{"compound": "4H-SrMnO3", "space_group": "P63/mmc", "method": "r²SCAN+U shifted to the HSE06 gap", "refractive index extrapolated to infinite wavelength": 2.28, "electronic dielectric constant": 5.22, "RI at 589 nm": 2.40, "long-wavelength refractive-index anisotropy": 0.130, "Δn(589 nm)": 0.158, "Abbe number (ν_d)": 14, "measured": "SrMnO3 (cubic perovskite, Pm-3m): electronic permittivity = 7.6 (ceramic, 300 K, infrared reflectivity above the phonon frequencies)"}
{"compound": "Ca3Fe2Mo2O12", "space_group": "P1", "method": "r²SCAN+U shifted to the HSE06 gap", "refractive index extrapolated to infinite wavelength": 2.35, "electronic dielectric constant": 5.53, "RI at 589 nm": 2.51, "long-wavelength refractive-index anisotropy": 0.084, "Δn(589 nm)": 0.105, "Abbe number (ν_d)": 10}
{"compound": "Cd1 F4 Sr1", "space_group": "#88", "method": "r²SCAN shifted to the HSE06 gap", "refractive index extrapolated to infinite wavelength": 1.52, "electronic dielectric constant": 2.32, "RI at 589 nm": 1.53, "long-wavelength refractive-index anisotropy": 0.001, "Δn(589 nm)": 0.001, "Abbe number (ν_d)": 81}
{"compound": "C2H12FN6O3P", "space_group": "#8", "method": "r²SCAN+rVV10 shifted to the HSE06 gap", "refractive index extrapolated to infinite wavelength": 1.53, "electronic dielectric constant": 2.33, "RI at 589 nm": 1.54, "long-wavelength refractive-index anisotropy": 0.056, "Δn(589 nm)": 0.059, "Abbe number (ν_d)": 56}
{"compound": "Na2SmTbSe4", "space_group": "P2/m", "method": "r²SCAN+rVV10 shifted to the HSE06 gap", "refractive index extrapolated to infinite wavelength": 2.39, "electronic dielectric constant": 5.71, "RI at 589 nm": 2.56, "long-wavelength refractive-index anisotropy": 0.138, "Δn(589 nm)": 0.190, "optical absorption edge at 1 μm⁻¹ (direct transitions only) [eV]": 3.39}
{"compound": "Fr2TeBr4Cl2", "space_group": "I4/mmm", "method": "r²SCAN+rVV10 shifted to the HSE06 gap", "refractive index extrapolated to infinite wavelength": 2.13, "electronic dielectric constant": 4.52, "RI at 589 nm": 2.29, "long-wavelength refractive-index anisotropy": 0.150, "Δn(589 nm)": 0.240, "Abbe number (ν_d)": 7.3}
{"compound": "TaC2H6TeCl5", "space_group": "#36", "method": "r²SCAN+rVV10 shifted to the HSE06 gap", "refractive index extrapolated to infinite wavelength": 1.98, "electronic dielectric constant": 3.92, "RI at 589 nm": 2.09, "long-wavelength refractive-index anisotropy": 0.043, "Δn(589 nm)": 0.063, "optical absorption edge at 1 μm⁻¹ (direct transitions only) [eV]": 2.81}
{"compound": "O5 Sr1 U1 Zn1", "space_group": "#15", "method": "r²SCAN shifted to the HSE06 gap", "refractive index extrapolated to infinite wavelength": 1.95, "electronic dielectric constant": 3.79, "RI at 589 nm": 2.00, "long-wavelength refractive-index anisotropy": 0.069, "Δn(589 nm)": 0.068, "Abbe number (ν_d)": 27}
{"compound": "Er1 Rb3 Se6 Y2", "space_group": "#12", "method": "r²SCAN+rVV10 shifted to the HSE06 gap", "refractive index extrapolated to infinite wavelength": 2.25, "electronic dielectric constant": 5.07, "RI at 589 nm": 2.38, "long-wavelength refractive-index anisotropy": 0.096, "Δn(589 nm)": 0.132, "Abbe number (ν_d)": 12}
{"compound": "Cs2 Cu3 F12 Sn1", "space_group": "#166", "method": "r²SCAN shifted to the HSE06 gap", "refractive index extrapolated to infinite wavelength": 1.47, "electronic dielectric constant": 2.16, "RI at 589 nm": 1.48, "long-wavelength refractive-index anisotropy": 0.066, "Δn(589 nm)": 0.073, "Abbe number (ν_d)": 62}
{"compound": "NaAc(CN2)2", "space_group": "I422", "method": "r²SCAN shifted to the HSE06 gap", "refractive index extrapolated to infinite wavelength": 1.98, "electronic dielectric constant": 3.91, "RI at 589 nm": 2.02, "long-wavelength refractive-index anisotropy": 0.301, "Δn(589 nm)": 0.331, "Abbe number (ν_d)": 30}
{"compound": "Ruddlesden-Popper Sr3Cr2O7", "method": "r²SCAN+U shifted to the HSE06 gap", "refractive index extrapolated to infinite wavelength": 2.35, "electronic dielectric constant": 5.53, "RI at 589 nm": 2.67, "long-wavelength refractive-index anisotropy": 0.420, "Δn(589 nm)": 0.899, "optical absorption edge at 1 μm⁻¹ (direct transitions only) [eV]": 2.54}
{"compound": "Ba2 H6 O6 Pd1", "space_group": "#14", "method": "r²SCAN shifted to the HSE06 gap", "refractive index extrapolated to infinite wavelength": 1.79, "electronic dielectric constant": 3.19, "RI at 589 nm": 1.81, "long-wavelength refractive-index anisotropy": 0.049, "Δn(589 nm)": 0.055, "Abbe number (ν_d)": 41}
{"compound": "SiC6N4H8F6", "space_group": "#65", "method": "r²SCAN+rVV10 shifted to the HSE06 gap", "refractive index extrapolated to infinite wavelength": 1.63, "electronic dielectric constant": 2.66, "RI at 589 nm": 1.66, "long-wavelength refractive-index anisotropy": 0.319, "Δn(589 nm)": 0.350, "Abbe number (ν_d)": 33}
{"compound": "Tl(NO3)3·3H2O", "space_group": "#148", "method": "r²SCAN+rVV10 shifted to the HSE06 gap", "refractive index extrapolated to infinite wavelength": 1.71, "electronic dielectric constant": 2.93, "RI at 589 nm": 1.74, "long-wavelength refractive-index anisotropy": 0.086, "Δn(589 nm)": 0.091, "Abbe number (ν_d)": 34}
{"compound": "TbVO4", "space_group": "I41/amd", "method": "r²SCAN shifted to the HSE06 gap", "refractive index extrapolated to infinite wavelength": 2.03, "electronic dielectric constant": 4.12, "RI at 589 nm": 2.08, "long-wavelength refractive-index anisotropy": 0.169, "Δn(589 nm)": 0.184, "Abbe number (ν_d)": 29}
{"compound": "Co1 Li1 O9 P3", "space_group": "#19", "method": "r²SCAN+U shifted to the HSE06 gap", "refractive index extrapolated to infinite wavelength": 1.64, "electronic dielectric constant": 2.68, "RI at 589 nm": 1.65, "long-wavelength refractive-index anisotropy": 0.004, "Δn(589 nm)": 0.004, "Abbe number (ν_d)": 76}
{"compound": "ammonium aluminium borohydride", "space_group": "#70", "method": "r²SCAN+rVV10 shifted to the HSE06 gap", "refractive index extrapolated to infinite wavelength": 1.57, "electronic dielectric constant": 2.46, "RI at 589 nm": 1.58, "long-wavelength refractive-index anisotropy": 0.034, "Δn(589 nm)": 0.037, "Abbe number (ν_d)": 52}
{"compound": "Ba1 Hf1 O8 P2", "space_group": "#147", "method": "r²SCAN shifted to the HSE06 gap", "refractive index extrapolated to infinite wavelength": 1.68, "electronic dielectric constant": 2.82, "RI at 589 nm": 1.70, "long-wavelength refractive-index anisotropy": 0.025, "Δn(589 nm)": 0.026, "Abbe number (ν_d)": 61}
{"compound": "SrAl2Sb2", "space_group": "R-3m", "method": "r²SCAN+rVV10 shifted to the HSE06 gap", "refractive index extrapolated to infinite wavelength": 3.37, "electronic dielectric constant": 11.4, "RI at 589 nm": 4.26, "long-wavelength refractive-index anisotropy": 0.022, "Δn(589 nm)": 0.186, "optical absorption edge at 1 μm⁻¹ (direct transitions only) [eV]": 1.43}
{"compound": "Li4 O5 Os1", "space_group": "#87", "method": "r²SCAN shifted to the HSE06 gap", "refractive index extrapolated to infinite wavelength": 2.60, "electronic dielectric constant": 6.78, "RI at 589 nm": 2.69, "long-wavelength refractive-index anisotropy": 0.304, "Δn(589 nm)": 1.639, "optical absorption edge at 1 μm⁻¹ (direct transitions only) [eV]": 1.84}
{"compound": "C8H10N4OS2", "space_group": "P21", "method": "r²SCAN+rVV10 shifted to the HSE06 gap", "refractive index extrapolated to infinite wavelength": 1.85, "electronic dielectric constant": 3.43, "RI at 589 nm": 1.92, "long-wavelength refractive-index anisotropy": 0.295, "Δn(589 nm)": 0.357, "optical absorption edge at 1 μm⁻¹ (direct transitions only) [eV]": 2.86}
{"compound": "Rb2 Sn1 Te4 Zn2", "space_group": "#12", "method": "r²SCAN+rVV10 shifted to the HSE06 gap", "refractive index extrapolated to infinite wavelength": 2.82, "electronic dielectric constant": 7.94, "RI at 589 nm": 3.23, "long-wavelength refractive-index anisotropy": 0.238, "Δn(589 nm)": 0.321, "optical absorption edge at 1 μm⁻¹ (direct transitions only) [eV]": 1.50}
{"compound": "C14H11BrO2S", "space_group": "#4", "method": "r²SCAN+rVV10 shifted to the HSE06 gap", "refractive index extrapolated to infinite wavelength": 1.99, "electronic dielectric constant": 3.94, "RI at 589 nm": 2.18, "long-wavelength refractive-index anisotropy": 0.636, "Δn(589 nm)": 0.971, "optical absorption edge at 1 μm⁻¹ (direct transitions only) [eV]": 2.85}
{"compound": "ScGa2AlO6", "space_group": "C2/c", "method": "r²SCAN shifted to the HSE06 gap", "refractive index extrapolated to infinite wavelength": 1.85, "electronic dielectric constant": 3.41, "RI at 589 nm": 1.87, "long-wavelength refractive-index anisotropy": 0.048, "Δn(589 nm)": 0.049, "Abbe number (ν_d)": 47}
{"compound": "Cr1 Fe2 Se4", "space_group": "#8", "method": "r²SCAN shifted to the HSE06 gap", "refractive index extrapolated to infinite wavelength": 4.37, "electronic dielectric constant": 19.1, "RI at 589 nm": 3.78, "long-wavelength refractive-index anisotropy": 0.448, "Δn(589 nm)": 0.227, "optical absorption edge at 1 μm⁻¹ (direct transitions only) [eV]": 0.90}
{"compound": "As4 S7 Sn1", "space_group": "#11", "method": "r²SCAN+rVV10 shifted to the HSE06 gap", "refractive index extrapolated to infinite wavelength": 3.63, "electronic dielectric constant": 13.2, "RI at 589 nm": 4.19, "long-wavelength refractive-index anisotropy": 0.795, "Δn(589 nm)": 1.419, "optical absorption edge at 1 μm⁻¹ (direct transitions only) [eV]": 0.78}
{"compound": "Br2 La1 S2", "space_group": "#12", "method": "r²SCAN+rVV10 shifted to the HSE06 gap", "refractive index extrapolated to infinite wavelength": 2.00, "electronic dielectric constant": 4.01, "RI at 589 nm": 2.12, "long-wavelength refractive-index anisotropy": 0.122, "Δn(589 nm)": 0.201, "optical absorption edge at 1 μm⁻¹ (direct transitions only) [eV]": 2.44}
{"compound": "Heusler Ba2HgSn", "method": "r²SCAN shifted to the HSE06 gap", "refractive index extrapolated to infinite wavelength": 6.12, "electronic dielectric constant": 37.4, "RI at 589 nm": 3.35, "optical absorption edge at 1 μm⁻¹ (direct transitions only) [eV]": 0.48, "theoretical optical absorption onset relative to E_g [eV]": 0.22, "optical absorption edge at 10 μm⁻¹ (direct transitions only) [eV]": 0.77}
{"compound": "Er1 H1 O1", "space_group": "#216", "method": "r²SCAN shifted to the HSE06 gap", "remark": "4f levels left out", "refractive index extrapolated to infinite wavelength": 2.03, "electronic dielectric constant": 4.12, "RI at 589 nm": 2.08, "Abbe number (ν_d)": 33, "optical absorption edge at 1 μm⁻¹ (direct transitions only) [eV]": 5.57, "theoretical optical absorption onset relative to E_g [eV]": 0.53}
{"compound": "Li4MnWO6", "space_group": "C2", "method": "r²SCAN+U shifted to the HSE06 gap", "refractive index extrapolated to infinite wavelength": 2.04, "electronic dielectric constant": 4.15, "RI at 589 nm": 2.13, "long-wavelength refractive-index anisotropy": 0.101, "Δn(589 nm)": 0.158, "Abbe number (ν_d)": 11}
{"compound": "Cl8 Fr3 Mn2 Na1", "space_group": "#164", "method": "r²SCAN+U+rVV10 shifted to the HSE06 gap", "refractive index extrapolated to infinite wavelength": 1.66, "electronic dielectric constant": 2.76, "RI at 589 nm": 1.68, "long-wavelength refractive-index anisotropy": 0.028, "Δn(589 nm)": 0.030, "Abbe number (ν_d)": 44}